Q: What does r2SCAN+U give for Ca3Ni2O7 [Cmc21]?
A: The closest Ni–O contact distance is 1.88 Å and the closest Ca–O contact distance is 2.25 Å.

Task: estimate the DFT (r2SCAN) result for Ni3Ga4 [Ia-3d].
Answer: volume-normalized absorption cross section of a small nanosphere in water (400–700 nm) 19 μm²/μm³ and volume-normalized absorption cross section of a small nanosphere in water (700–1350 nm) 6.1 μm²/μm³

Task: estimate the DFT (r2SCAN) result for Mg5Ir2AgIn2 [P4/mbm].
Answer: plasma frequency 4.21 eV, RMS Fermi velocity 6.63 ×10⁵ m/s, product of electrical resistivity ρ and carrier mean free path λ 20.0 ×10⁻¹⁶ Ω m², plasma frequency along the direction where it is lowest 3.01 eV, largest principal plasma frequency 5.91 eV and ρλ product along the best axis 10.7 ×10⁻¹⁶ Ω m²

Task: estimate the DFT (r2SCAN) result for Fe2Rh3Cu [P-3m1].
Answer: site-resolved magnetic moment (Cu) 0.09 μB

Task: estimate the DFT (r2SCAN) result for HfCoSn [P-62m] (remark: metallic, and in good metals electrons carry most of the heat).
Answer: K/G 1.88, longitudinal sound velocity 4.72 km s⁻¹, shear-wave speed c_s 2.63 km s⁻¹, average sound velocity 2.93 km s⁻¹, Debye temperature 338 K and minimal lattice thermal conductivity (k_min) 0.83 W/m-K

Q: What does DFT (r2SCAN) give for Li17Ag3Sn6 [P31m]?
A: The E_f is -0.38 eV per atom.

Task: estimate the DFT (r2SCAN) result for Hf2Mo3Pt [R-3m] (on the lattice of Hf2Ta3Pt).
Answer: frequency of the lowest Γ-point optical mode (negative values denote imaginary frequencies) 57.96 cm-1

Task: estimate the PET-OMat-S (machine-learned potential) result for BeZnS2 [P-4m2] (at 6 GPa).
Answer: cell volume per atom 16.1 Å³ per atom

Q: What does r2SCAN+rVV10 give for C8H19N3O2SSn2 [P-1]?
A: The sulfur electric field gradient (V_zz) is 22.1 ×10²¹ V/m², the η_Q(S) is 0.46, the unsigned quadrupole coupling constant (QCC) of S is 37.1 MHz and the highest ν_NQR(S) is 19.2 MHz.

Q: What does GFN1-xTB (tight binding) give for spinel Si3N4 (-1.6% uniaxial strain along [110])?
A: The cell volume per atom is 8.9 Å³ per atom.
When unstrained Si3N4 (P63/m) is measured, the volume is 10.40 Å³/atom (295 K, diffraction).

Task: estimate the r2SCAN+rVV10 with HSE06 band edges result for an In(101)/RbO(011) stack (remark: this method failed a lab check: a barrier's change between two metals on one substrate).
Answer: barrier height Φ_Bn 2.65 eV and barrier height Φ_Bp 0.851 eV

Task: estimate the DFT (r2SCAN) result for YCdTl [P63mc].
Answer: cell volume per atom 25.5 Å³ per atom